Crystal & Space group & Case & Theory & Remark & Result & lab value \\
\hline
MgLa2 & I4/mmm & - & BEEF-vdW & - & density of states within about 0.2 eV of the Fermi level 1.419 states/eV per atom; mean Fermi velocity 2.815 10⁵ m/s & - \\
YTe & P6₃/mmc, #194 & - & r2SCAN+rVV10 & - & shear modulus 32.7 GPa; Young's modulus 84.6 GPa; Poisson ratio 0.30; density 6.20 g/cm³; hydrostatic bulk modulus 68.5 GPa; universal anisotropy index 1.7 & YTe (phase not stated): bulk modulus 67 GPa \\
Pt₆SnSb & P4/mmm, #123 & - & DFT (r2SCAN) & - & unscreened plasma energy of free electrons 3.02 eV; least unscreened plasma energy over polarisations 2.57 eV; lowest plasmon 22.23 eV; sunlight absorbed by an opaque piece 46 %; daylight through a 10 nm film 10 %; width of hyperbolic range 0.00 eV & - \\
h-BN & P63/mmc & interstitial B & r2SCAN+rVV10 with HSE06 band edges & The perfect crystal gains by a distortion that a defect or a carrier set off in another calculation, so it is probably unstable at 0 K, and these numbers are for the undistorted form & unpaired electrons (charge +3) 0.00; unpaired electrons (charge +2) 1; unpaired electrons (charge +1) 0.00; unpaired electrons (charge 0) 1; unpaired electrons (charge -1) 0.00 & - \\
orthorhombic GdNiO₃ & - & - & DFT (r2SCAN) & the magnetic order is undecided & largest atomic moment 6.86 μB; magnetisation 1.74 T; size of the spin polarisation at Fermi level 100 %; lead of parallel spins over the best other order 1 meV per magnetic atom & saturation moment per atom 1.5 μB (powder, in a saturating field, 2 K, magnetization to 14 T) \\
Bi₁₄O₂₀(SeO₄) & P1, #1 & - & DFT (r2SCAN) & - & calculated least direct gap 3.17 eV; calculated band gap with spin-orbit coupling 2.83 eV & - \\
zinc-blende GaSb & - & Te_{Sb} defect, at the chemical potential limit most favorable to the defect & r2SCAN+rVV10 with HSE06 band edges & further charges may be stable & formation energy with Fermi level in mid gap 0.58 eV & - \\
C22H18N4O6S2 & P21/c & - & r2SCAN+D3(BJ)-ATM & - & hole mass (harmonic mean over directions) 4.310 m_e & - \\
Cu2Ga2TeS3 & C2 & - & perturbation theory (r2SCAN) & - & electronic permittivity, as AMSET was given it 8.6 & - \\
CrNiPt₃ & Cmcm, #63 & - & DFT (r2SCAN) & - & states at the Fermi level 0.86 per eV per atom & - \\
Zr₂Cu & I4/mcm, #140 & - & DFT (r2SCAN) & - & width of hyperbolic range 0.00 eV; mean interband ε2 from 800 to 2500 nm 56 & - \\
RbLiTeF₆ & P312, #149 & - & WC & - & volume 17.7 Å³ per atom & - \\
MoAlO₂ & R3̄m, #166 & 8 GPa & DFT (r2SCAN) & - & change in volume -3.426 % & - \\
RbCeAgS₃ & Cmcm, #63 & - & r2SCAN+rVV10 & - & field gradient Vzz (Ce) 7.73 ×10²¹ V/m²; field gradient's asymmetry (Ce) 0.91 & - \\
K₂CaPuO₆ & Fm3̄m, #225 & - & DFT (r2SCAN) & - & highest NQR line (O) 0.926 MHz & - \\
HfTiZn₄ & F4̄3m, #216 & - & DFT (r2SCAN) & - & nearest neighbours (Zn–Zn) 2.54 Å; nearest neighbours (Hf–Zn) 2.98 Å; nearest neighbours (Ti–Zn) 2.98 Å & - \\
PbPtO₂ & Imma, #74 & - & r2SCAN shifted to the HSE06 gap+SOC & - & calculated onset above band gap 0.05 eV; onset of direct absorption at 10 per μm 2.46 eV; direct absorption at 589 nm 5.4 per μm; efficiency of an ideal solar cell 0.5 μm thick by direct absorption 21.9 % & - \\
LiZnAsO4·H2O & Pna21 & - & DFT (r2SCAN) & - & strongest infrared line 831 cm-1; strongest infrared line's intensity 643 km/mol; total infrared intensity 5287 km/mol; highest polar longitudinal frequency 3704 cm-1 & - \\
RbGa₃Br₈ & C2/m, #12 & - & r2SCAN+rVV10 & - & mean electron mass 1.40 electron masses & - \\
Th₂NiC & Cmcm, #63 & - & DFT (r2SCAN) & - & energy of formation -0.43 eV per atom & - \\
I4/mmm Na2HgO2(110) on I-42d AgInS2(110) & - & - & r2SCAN+rVV10 & - & work of separation 0.587 J/m²; shortest distance across 2.13 Å; interface dipole -1.96 eV & - \\
MnTi₂GeO₆ & R3, #146 & - & r2SCAN+U & - & shear modulus 37.2 GPa; Young's modulus 100 GPa; Poisson ratio 0.35; density 4.53 g/cm³; hydrostatic bulk modulus 94.3 GPa; universal anisotropy index 1.9 & - \\
Cs2TlAsF6 & Fm-3m & - & r2SCAN+SOC & - & valence spin splitting 0.00 meV; valence spin splitting coefficient α 0.00 eV Å; conduction split off energy 0.78 eV; conduction spin splitting 0.00 meV; conduction spin splitting coefficient α 0.00 eV Å & - \\
P63/mmc Ta4AlC3(0001) on Pnma SrSnO3(001) & - & - & r2SCAN+rVV10 & - & shortest distance across 2.05 Å; interface dipole 0.93 eV & - \\
BaAu4In6 & P-6m2 & Pb substituting for In (11-fold site), 1 in 18 & hybrid DFT (HSE06) & doubtful & density of states within about 0.4 eV of the Fermi level 0.350 states/eV per atom & - \\
cubic Sc₂O₃(100) covered by cubic YN(100) & - & - & r2SCAN+rVV10 with HSE06 band edges & - & valence offset (film less substrate) 2.61 eV; conduction offset (film less substrate) -2.01 eV & - \\
NbFeRh₂ & P4/mmm, #123 & - & DFT (r2SCAN) & - & nearest neighbours (Fe–Rh) 2.70 Å; nearest neighbours (Nb–Rh) 2.70 Å & - \\
Np₂H₂IBr₃ & P3m1, #156 & - & r2SCAN+rVV10 & - & electron mass (in the ab plane) 18 m_e & - \\
CuPO4 & C2/c & - & hybrid DFT (HSE06) & - & calculated band gap 2.24 eV & - \\
SbOF₃ & P1̄, #2 & - & r2SCAN+rVV10 & - & electrons per atom (filled shells, Sb 5s) 0.6; band centre from the valence band top (filled shells, Sb 5s) -7.79 eV; electrons per atom (filled shells, Sb 5p) 0.9; band centre from the valence band top (filled shells, Sb 5p) -4.35 eV; electrons per atom (filled shells, O 2p) 5.0; band centre from the valence band top (filled shells, O 2p) -1.45 eV & - \\
alpha-ThSi2-type LaSi₂ (112) & - & Si-terminated, with La beneath & DFT (r2SCAN) & - & tensile surface stress averaged over directions 1.5 N/m & - \\
TbB₆ (110) & Pm3̄m, #221 & terminated by a half layer of TbB₂, with 2 B beneath & DFT (r2SCAN) & - & outer atoms move out from slab middle (B) -0.04 Å; outer atoms move out from slab middle (Tb) -0.41 Å & - \\